Calculated properties

According to PBEsol+DMFT, TiCu3 (Pm-3m) (on the lattice of TiPd3) has a Sommerfeld coefficient γ of 29.280 mJ/(mol K²). At the DFT-r2SCAN level, rhombohedral Sc₈CP₃Se₄ (#166) shows a formation energy relative to the convex hull of 26 meV/atom, a cohesive energy Ec of 5.47 eV per atom, an electronic density of states at the Fermi level N(EF) of 0.36 per eV per atom, a γ_band of 13.6 mJ/(mol K²) and a ρ_calc of 4.31 g/cm³. According to PBEsol+DMFT, a (100) surface slab of CrCo₅ (thickness ≈ 7 Å, indexed as {110} in the underlying cubic cell, Fe substituted for the outermost Co) has a Sommerfeld coefficient γ of 90.30 mJ/(mol K²). According to DFT-r2SCAN, hexagonal Zr₃NiAu₂Zn₃ (#189) has a formation energy relative to the convex hull of 32 meV/atom, a cohesive energy Ec of 4.14 eV per atom, an electronic density of states at the Fermi level N(EF) of 0.79 per eV per atom, a γ_band of 16.65 mJ/(mol K²), a ρ_calc of 9.82 g/cm³ and a formation energy per atom including spin-orbit coupling of -0.503 eV per atom. At the r2SCAN+rVV10 level, rhombohedral GaTe (#160) shows a 50 K vibrational entropy of 13.4 J/(mol K), a 100 K vibrational entropy of 33.2 J/(mol K), a 200 K vibrational entropy of 61.8 J/(mol K), a 298 K vibrational entropy of 80.4 J/(mol K), a 600 K vibrational entropy of 114.6 J/(mol K) and a 1000 K vibrational entropy of 139.8 J/(mol K). In experiments on GaTe (C2/m), the standard entropy is 85.4 J/(mol K) (298 K, calorimetry). According to r2SCAN+U, tetragonal Sr₂FeO₃Cl (#129) has an isochoric molar heat capacity at 50 K of 30.8 J/(mol K), an isochoric molar heat capacity at 100 K of 80.5 J/(mol K), an isochoric molar heat capacity at 200 K of 130.2 J/(mol K), an isochoric molar heat capacity at 298 K of 149.8 J/(mol K), an isochoric molar heat capacity at 600 K of 167.3 J/(mol K) and an isochoric molar heat capacity at 1000 K of 172.2 J/(mol K). At the harmonic phonons (r2SCAN+U, with PBEsol+U's Born charges) level, Fe2O3 (Cmc21) (element: Fe) shows an ω_upper/ω_lower of the lowest-lying phonon gap (r2SCAN+U, 1 if none) of 1.17, a zero-point vibrational energy (ZPVE) calculated with r2SCAN+U of 67.4 meV/atom, a vibrational contribution to the entropy at T = 298 K from r2SCAN with a Hubbard U correction of 104.5 J/(mol K), a CV at 298 K (harmonic, r²SCAN+U) of 94.5 J/(mol K), a centroid of the Fe partial vibrational DOS (r2SCAN+U) of 271 1/cm and a mean force constant of the iron sublattice at the r²SCAN+U level of 341 N/m. When Fe2O3 (R-3c) is measured, the standard entropy is 87 J/(mol K) (298 K). When Fe2O3 (haematite, R-3c) is measured, the heat capacity is 103.85 J/(mol K) (298 K). According to DFT-r2SCAN, CaRh2P2 (I4/mmm) has a superconducting gap Δ of 0.49 meV, a relative width of the superconducting gap distribution of 61 %, a London magnetic penetration depth of 84 nm, a coherence length ξ of 79 nm, a renormalized Sommerfeld coefficient γ0(1 + λep) of 11 mJ/(K² mol of formula units) and a DOS at EF summed over both spin channels of 0.61 per eV per atom. Measurements on it find a Sommerfeld coefficient of 10.7 mJ/(mol K²) (by heat capacity, on single crystals). At the DFT-r2SCAN level, monoclinic Sc₄NiPt₅ (#12) shows a formation energy relative to the convex hull of 33 meV/atom, a cohesive energy Ec of 6.06 eV per atom, an electronic density of states at the Fermi level N(EF) of 0.57 per eV per atom, a γ_band of 13.5 mJ/(mol K²), a ρ_calc of 11.66 g/cm³ and a formation energy per atom including spin-orbit coupling of -1.118 eV per atom. At the DFT-r2SCAN level, orthorhombic La₃Ag₅Zn₆ (#71) shows a formation energy relative to the convex hull of 35 meV/atom, a cohesive energy Ec of 2.78 eV per atom, an electronic density of states at the Fermi level N(EF) of 0.49 per eV per atom, a γ_band of 16.4 mJ/(mol K²) and a ρ_calc of 7.79 g/cm³. At the r2SCAN+rVV10 level, monoclinic Bi₅Sb₃ (#8) shows a cohesive energy Ec of 2.64 eV per atom, an electronic density of states at the Fermi level N(EF) of 0.04 per eV per atom, a γ_band of 0.72 mJ/(mol K²), a ρ_calc of 8.64 g/cm³ and a formation energy per atom including spin-orbit coupling of 0.016 eV per atom. At the PBEsol+DMFT level, tetragonal Ta₄RhSn (#97) shows a Sommerfeld coefficient γ of 13.080 mJ/(mol K²). At the DFT-r2SCAN level, cubic TaFe₄Ga (#216) shows a formation energy relative to the convex hull of 93 meV/atom, a cohesive energy Ec of 4.97 eV per atom, an electronic density of states at the Fermi level N(EF) of 0.46 per eV per atom, a γ_band of 6.48 mJ/(mol K²), a ρ_calc of 10.16 g/cm³ and a formation energy per atom including spin-orbit coupling of -0.057 eV per atom. According to DFT-r2SCAN, tetragonal CaV₂As₂ (#139) has a formation energy relative to the convex hull of 73 meV/atom, a cohesive energy Ec of 4.23 eV per atom, an electronic density of states at the Fermi level N(EF) of 0.54 per eV per atom, a γ_band of 6.35 mJ/(mol K²) and a ρ_calc of 5.08 g/cm³. According to PBEsol+DMFT, tetragonal TiPtHg (#129) has a Sommerfeld coefficient γ of 7.737 mJ/(mol K²). According to r2SCAN+U, orthorhombic GdMnGe₂O₇ (#67) has an isochoric molar heat capacity at 50 K of 26 J/(mol K), an isochoric molar heat capacity at 100 K of 79 J/(mol K), an isochoric molar heat capacity at 200 K of 156 J/(mol K), an isochoric molar heat capacity at 298 K of 201 J/(mol K), an isochoric molar heat capacity at 600 K of 251 J/(mol K) and an isochoric molar heat capacity at 1000 K of 265 J/(mol K). According to PBEsol+DMFT, orthorhombic Ni₃Li (#25) has a Sommerfeld coefficient γ of 43.88 mJ/(mol K²). According to r2SCAN+DMFT at 600 K with a fixed double counting, ZrTa3C4 (R-3m) (double counting: fixed, bands: r2scan, kelvin: 600) has a relative DMFT spectral weight of the magnetic ions at the poorer gap edge (taken as 0 for no gap or a gap set by a wide band) of 0.00 % and an electronic heat capacity coefficient by DMFT of 5.04 mJ/(mol K²). At the DFT-r2SCAN level, tetragonal La₄CuIn₃ (#123) shows a formation energy relative to the convex hull of 43 meV/atom, a cohesive energy Ec of 3.85 eV per atom, an electronic density of states at the Fermi level N(EF) of 0.89 per eV per atom, a γ_band of 16.80 mJ/(mol K²) and a ρ_calc of 6.86 g/cm³. At the PBEsol+DMFT level, cubic Ti₃PbO (#221) shows a Sommerfeld coefficient γ of 41.875 mJ/(mol K²). At the r2SCAN, harmonic level, BaGe4O9 (P321) shows an ω_upper/ω_lower of the lowest phonon gap (r2SCAN, 1 if none) of 1.11, an E_ZPE (r2SCAN) of 75.4 meV/atom and an entropy of lattice vibrations at 298 K at the r2SCAN level of 265 J/(mol K). According to r2SCAN+rVV10, tetragonal Sn₄S₅ (#87) has an isochoric molar heat capacity at 50 K of 92.7 J/(mol K), an isochoric molar heat capacity at 100 K of 167.4 J/(mol K), an isochoric molar heat capacity at 200 K of 207.0 J/(mol K), an isochoric molar heat capacity at 298 K of 216.0 J/(mol K), an isochoric molar heat capacity at 600 K of 222.3 J/(mol K) and an isochoric molar heat capacity at 1000 K of 224.1 J/(mol K). According to DFT-r2SCAN, orthorhombic Ca₂Rh₄IrB₄ (#69) has a formation energy relative to the convex hull of 6 meV/atom, a cohesive energy Ec of 5.97 eV per atom, an electronic density of states at the Fermi level N(EF) of 0.36 per eV per atom, a γ_band of 9.2 mJ/(mol K²), a ρ_calc of 8.06 g/cm³ and a formation energy per atom including spin-orbit coupling of -0.705 eV per atom. According to DFT-r2SCAN, orthorhombic LaCuAu₃ (#63) has a formation energy relative to the convex hull of 100 meV/atom, a cohesive energy Ec of 4.14 eV per atom, an electronic density of states at the Fermi level N(EF) of 0.38 per eV per atom, a γ_band of 4.50 mJ/(mol K²), a ρ_calc of 12.57 g/cm³ and a formation energy per atom including spin-orbit coupling of -0.526 eV per atom.